formula & space group & theory & HSE06-calculated refractive-index anisotropy Δn & n_HSE06 & measured \\
\hline
TlI-type SnS & - & HSE06, on the structure from rev-vdW-DF2, of the electrons alone, at long wavelengths & 0.909 & 3.945 & SnS (orthorhombic): refractive index = 3.6 (single crystal, infrared, extrapolated to zero wavelength, excluding lattice and free-carrier parts, infrared reflection) \\
La3Ti2Ge2Si2N11 & No. 106 & HSE06, on the structure from r²SCAN, of the electrons alone, at long wavelengths & 0.018 & 2.360 & - \\
2H-MoTe2 & No. 194 & HSE06, on the structure from r²SCAN+rVV10, of the electrons alone, at long wavelengths & 1.384 & 3.858 & size of the birefringence = 1.54 (roughly, negative, for light of 1,550 nm, by spectroscopic ellipsometry, on exfoliated multilayer flakes), refractive index = 4.84 (2H, at 1550 nm, in the basal plane, spectroscopic ellipsometry) \\